{"compound": "tI32-BaGe₃", "method": "DFT (r2SCAN)", "width of the hyperbolic range of photon energy [eV]": 0.27, "chroma C*": 3, "lightness L*": 80, "redness a*": 0.00, "yellowness b*": 3, "least plasma energy over polarisations [eV]": 1.89}
{"compound": "zinc-blende CdS", "system": "under biaxial strain of +2.4% in the (001) plane", "method": "GLLB-SC", "mean electron mass [m_e]": 0.17, "measured": "unstrained CdS (wurtzite, zincblende): electron mass 0.21 m_e (300 K)"}
{"compound": "WC-type NbN", "system": "P = 3 GPa", "method": "DFT-PBEsol", "volume [Å³/atom]": 11, "measured": "NbN (P-6m2) at ambient pressure: volume 10.44 Å³/atom (diffraction)"}
{"compound": "trirutile-type MgTa₂O₆", "method": "DFT (r2SCAN)", "volume [Å³/atom]": 11, "measured": "volume 11.38 Å³/atom (diffraction)"}
{"compound": "In3P2As", "space_group": "I-4m2", "method": "DFT (r2SCAN)", "hole mass (harmonic mean over directions) [m_e]": 0.120}
{"compound": "3R-MoSe₂", "system": "2D slab, thickness of 2 layers", "method": "PBE+D3(BJ)", "cleavage energy [J/m2]": 0.6}
{"compound": "NaB₃O₅", "space_group": "I4̄2d", "method": "r²SCAN, of the electrons alone, at long wavelengths", "birefringence": 0.076, "refractive index": 1.426, "measured": "NaB3O5 (phase not stated): refractive index 1.518 (at 589 nm, least principal value)"}
{"compound": "lithium bismuth antimonide LiBiSb₂", "space_group": "P4/nmm", "method": "r²SCAN+rVV10", "volume [Å³/atom]": 26}
{"compound": "manganese boride Mn₃B₁₀", "space_group": "C2/m", "method": "DFT (r2SCAN)", "largest atomic moment [μB]": 0.79, "magnetisation [T]": 0.00, "size of the spin polarisation at Fermi level [%]": 0.0, "lead of parallel spins over the best other order [meV per magnetic atom]": -13}
{"compound": "potassium copper nitride K₃Cu₃N₂", "space_group": "R3̄m", "method": "r²SCAN+rVV10", "energy of formation [eV/atom]": 0.0}
{"compound": "barium silver copper telluride BaAgCuTe₂", "space_group": "P3m1", "method": "r²SCAN+rVV10", "density [g/cm³]": 6.47, "energy above competing phases [meV/atom]": 108, "cohesive energy [eV/atom]": 3.70}
{"compound": "tin platinum sulfide SnPtS₄", "space_group": "P2/m", "system": "2D slab, thickness of 2 layers", "method": "PBE+D3(BJ)", "cleavage energy [J/m2]": 0.4}
{"compound": "4H-SnS₂", "system": "2D slab, thickness of 4 layers", "method": "PET-MAD-S 1.6+D3(BJ) (machine-learned potential)", "cleavage energy [J/m2]": 0.3}
{"compound": "LiGe₂O₃(OH)₃", "space_group": "Cm", "method": "DFT (r2SCAN)", "net moment [μB/atom]": 0.0}
{"compound": "Pt5AlP", "space_group": "P4/mmm", "method": "DFT (r2SCAN)", "density [g/cm³]": 16.40, "energy above competing phases [meV/atom]": -31, "cohesive energy [eV/atom]": 5.72, "states at Fermi level [per eV per atom]": 0.12}
{"compound": "Au", "space_group": "Fm-3m", "system": "-1.5% biaxial strain in the (110) plane", "method": "DFT-PBEsol", "volume [Å³/atom]": 17, "measured": "unstrained Au (Fm-3m): volume 16.96 Å³/atom (diffraction)"}
{"compound": "perovskite KTaO₃", "system": "under biaxial strain of +0.75% in the (001) plane", "method": "HSE06@PBE", "calculated smallest direct gap [eV]": 4.527, "measured": "unstrained KTaO3 (Pm-3m): smallest direct gap 4.35 eV (single crystal, spectroscopic ellipsometry)"}
{"compound": "Ca₂AgSbTe₄", "space_group": "Cmmm", "method": "hybrid DFT (HSE06)", "calculated band gap [eV]": 0.0}
{"compound": "calcium magnesium fluoride CaMgF₄", "space_group": "Cmc2₁", "method": "DFT (r2SCAN)", "net moment [μB/atom]": 0.0}
{"compound": "Ba-Pt compound BaPt", "space_group": "P6₃/mmc", "method": "DFT (r2SCAN)", "density [g/cm³]": 9.06, "energy above competing phases [meV/atom]": -48, "cohesive energy [eV/atom]": 4.74, "states at Fermi level [per eV per atom]": 0.25}
{"compound": "K3ScBr6", "space_group": "P21/c", "method": "hybrid DFT (HSE06)", "calculated least direct gap [eV]": 4.86, "density [g/cm³]": 3.02, "energy above competing phases [meV/atom]": -18}
{"compound": "lanthanum magnesium germanide LaMg₂Ge₂", "space_group": "P3̄m1", "method": "DFT (r2SCAN)", "elastic constant C33 [GPa]": 88.31, "elastic constant C44 [GPa]": 33.26, "Drude plasma energy (mean over directions) [eV]": 4.214, "Drude plasma energy (in the basal plane) [eV]": 4.251, "Drude plasma energy (along c) [eV]": 4.138, "resistivity times mean free path, ρλ (mean over directions) [10⁻¹⁶ Ω m²]": 15.87}
{"compound": "uranium oxide U₃O₈", "space_group": "P6̄2m", "method": "r²SCAN+rVV10", "shear modulus [GPa]": 54, "Young's modulus [GPa]": 148, "measured": "U3O8 (Amm2): Young's modulus 172.2 GPa (293 K)"}
{"compound": "potassium manganese copper arsenide KMnCuAs₂", "space_group": "I4̄m2", "method": "DFT (r2SCAN)", "density [g/cm³]": 4.63, "energy above competing phases [meV/atom]": 5, "cohesive energy [eV/atom]": 3.20, "states at Fermi level [per eV per atom]": 0.32}